{"formula": "orthorhombic strontium iron oxide Sr3Fe2O5", "sg": "Immm", "measured": "ordered moment = 2.76 μB (for Fe, at 1.4 K, by neutron diffraction, on a powder)", "xc": "r2SCAN+rVV10", "maximum atomic magnetic moment μ_max [μB]": 3.29, "magnetization [T]": 0.00, "magnetic energy difference ΔE = E_other − EFM (lowest-energy other order) [meV per magnetic atom]": -114}
{"formula": "triclinic EuGe16Te31", "sg": "P1", "xc": "HSEsol", "remark": "the magnetic order is undecided", "maximum atomic magnetic moment μ_max [μB]": 6.92, "magnetization [T]": 0.05}
{"formula": "TiNb2Fe2Ru2Ga", "sg": "P-4m2", "xc": "DFT-PBEsol", "remark": "the magnetic order is undecided", "maximum atomic magnetic moment μ_max [μB]": 0.54, "magnetization [T]": 0.00, "magnitude of the spin polarisation P at the Fermi energy [%]": 0.00, "magnetic energy difference ΔE = E_other − EFM (lowest-energy other order) [meV per magnetic atom]": -2}
{"formula": "hexagonal vanadium molybdenum carbide VMoC2", "sg": "P6_3/mmc", "xc": "DFT-r2SCAN", "maximum atomic magnetic moment μ_max [μB]": 0.63, "magnetization [T]": 0.00, "magnitude of the spin polarisation P at the Fermi energy [%]": 0.00, "magnetic energy difference ΔE = E_other − EFM (lowest-energy other order) [meV per magnetic atom]": -13}
{"formula": "rhombohedral cobalt palladium selenide Co6Pd3Se8", "sg": "R-3m", "xc": "DFT-r2SCAN", "maximum atomic magnetic moment μ_max [μB]": 1.71, "magnetization [T]": 0.00, "magnitude of the spin polarisation P at the Fermi energy [%]": 0.00, "magnetic energy difference ΔE = E_other − EFM (lowest-energy other order) [meV per magnetic atom]": -108}
{"formula": "orthorhombic intermetallic TiVW2", "sg": "Immm", "xc": "DFT-r2SCAN", "maximum atomic magnetic moment μ_max [μB]": 0.71, "magnetization [T]": 0.00, "magnitude of the spin polarisation P at the Fermi energy [%]": 0.00, "magnetic energy difference ΔE = E_other − EFM (lowest-energy other order) [meV per magnetic atom]": -9}
{"formula": "orthorhombic manganese chromium oxide Mn3CrO4", "sg": "Cmmm", "xc": "r2SCAN+U", "maximum atomic magnetic moment μ_max [μB]": 4.20, "magnetization [T]": 0.00, "magnetic energy difference ΔE = E_other − EFM (lowest-energy other order) [meV per magnetic atom]": -85}
{"formula": "BaCa2LaMnFeNb2O12", "sg": "Cc", "xc": "DFT-r2SCAN", "maximum atomic magnetic moment μ_max [μB]": 3.96, "magnetization [T]": 0.00, "magnetic energy difference ΔE = E_other − EFM (lowest-energy other order) [meV per magnetic atom]": -159.1}
{"formula": "monoclinic titanium vanadium oxide TiV3O9", "sg": "Cc", "xc": "DFT-HSE06", "remark": "the magnetic order is undecided", "maximum atomic magnetic moment μ_max [μB]": 0.65, "magnetization [T]": 0.06, "magnetic energy difference ΔE = E_other − EFM (lowest-energy other order) [meV per magnetic atom]": 0.0}
{"formula": "elpasolite cesium sodium gadolinium chloride", "xc": "DFT-r2SCAN", "remark": "the magnetic order is undecided", "maximum atomic magnetic moment μ_max [μB]": 6.94, "magnetization [T]": 0.26, "magnetic energy difference ΔE = E_other − EFM (lowest-energy other order) [meV per magnetic atom]": 0.0}
{"formula": "monoclinic manganese gallium fluoride MnGaF5", "sg": "C2/c", "xc": "r2SCAN+U", "maximum atomic magnetic moment μ_max [μB]": 4.20, "magnetization [T]": 0.00, "magnetic energy difference ΔE = E_other − EFM (lowest-energy other order) [meV per magnetic atom]": -3}
{"formula": "trigonal CuFe6Ga2Ge2Te6", "sg": "P-3m1", "xc": "DFT-r2SCAN", "remark": "the magnetic order is undecided", "maximum atomic magnetic moment μ_max [μB]": 2.86, "magnetization [T]": 0.46, "magnitude of the spin polarisation P at the Fermi energy [%]": 23, "magnetic energy difference ΔE = E_other − EFM (lowest-energy other order) [meV per magnetic atom]": 0.0}
{"formula": "monoclinic yttrium copper manganese oxide YCuMnO4", "sg": "P2/m", "xc": "r2SCAN+U", "maximum atomic magnetic moment μ_max [μB]": 3.26, "magnetization [T]": 0.00, "magnetic energy difference ΔE = E_other − EFM (lowest-energy other order) [meV per magnetic atom]": -38}
{"formula": "monoclinic nickel indium aluminum oxide Ni2InAlO5", "sg": "P2_1", "xc": "r2SCAN+U", "maximum atomic magnetic moment μ_max [μB]": 1.71, "magnetization [T]": 0.06, "magnetic energy difference ΔE = E_other − EFM (lowest-energy other order) [meV per magnetic atom]": -49}
{"formula": "Ga3CrTe6", "sg": "P-1", "xc": "r2SCAN+rVV10", "maximum atomic magnetic moment μ_max [μB]": 3.26, "magnetization [T]": 0.00, "magnetic energy difference ΔE = E_other − EFM (lowest-energy other order) [meV per magnetic atom]": -9}
{"formula": "orthorhombic Ni3O2(BO3)", "sg": "Pbam", "xc": "r2SCAN+U", "maximum atomic magnetic moment μ_max [μB]": 1.72, "magnetization [T]": 0.43, "magnitude of the spin polarisation P at the Fermi energy [%]": 100, "magnetic energy difference ΔE = E_other − EFM (lowest-energy other order) [meV per magnetic atom]": -9}
{"formula": "hexagonal samarium aluminum carbide SmAl2C2", "sg": "P6_3/mmc", "xc": "DFT-r2SCAN", "remark": "4f moments left out", "maximum atomic magnetic moment μ_max [μB]": 0.07, "magnetization [T]": 0.00, "magnitude of the spin polarisation P at the Fermi energy [%]": 0.00}
{"formula": "monoclinic zinc indium chromium sulfide Zn2InCrS5", "sg": "Pc", "xc": "r2SCAN+rVV10", "remark": "the magnetic order is undecided", "maximum atomic magnetic moment μ_max [μB]": 2.88, "magnetization [T]": 0.19, "magnetic energy difference ΔE = E_other − EFM (lowest-energy other order) [meV per magnetic atom]": 0.0}
{"formula": "orthorhombic Rh3O5(OH)", "sg": "Pmn2_1", "xc": "DFT-r2SCAN", "remark": "the magnetic order is undecided", "maximum atomic magnetic moment μ_max [μB]": 0.32, "magnetization [T]": 0.24, "magnitude of the spin polarisation P at the Fermi energy [%]": 5, "magnetic energy difference ΔE = E_other − EFM (lowest-energy other order) [meV per magnetic atom]": 1}
{"formula": "Ni3RuSb3", "sg": "Cmcm", "xc": "r2SCAN+rVV10", "maximum atomic magnetic moment μ_max [μB]": 0.61, "magnetization [T]": 0.00, "magnitude of the spin polarisation P at the Fermi energy [%]": 0.00, "magnetic energy difference ΔE = E_other − EFM (lowest-energy other order) [meV per magnetic atom]": -5}
{"formula": "monoclinic yttrium copper molybdenum oxide Y7Cu16MoO32", "sg": "C2", "xc": "r2SCAN+U", "remark": "the magnetic order is undecided", "maximum atomic magnetic moment μ_max [μB]": 0.64, "magnetization [T]": 0.02, "magnetic energy difference ΔE = E_other − EFM (lowest-energy other order) [meV per magnetic atom]": -6}
{"formula": "hexagonal intermetallic CaNi5", "sg": "P6/mmm", "xc": "r2SCAN+rVV10", "maximum atomic magnetic moment μ_max [μB]": 0.62, "magnetization [T]": 0.38, "magnitude of the spin polarisation P at the Fermi energy [%]": 69, "magnetic energy difference ΔE = E_other − EFM (lowest-energy other order) [meV per magnetic atom]": 30}
{"formula": "MgV2O5", "sg": "Cmcm", "xc": "r2SCAN+U", "maximum atomic magnetic moment μ_max [μB]": 0.70, "magnetization [T]": 0.00, "magnetic energy difference ΔE = E_other − EFM (lowest-energy other order) [meV per magnetic atom]": -3}
{"formula": "monoclinic bismuth iridium vanadium telluride Bi2IrVTe6", "sg": "P2_1", "xc": "r2SCAN+rVV10", "maximum atomic magnetic moment μ_max [μB]": 2.07, "magnetization [T]": 0.00, "magnetic energy difference ΔE = E_other − EFM (lowest-energy other order) [meV per magnetic atom]": -2}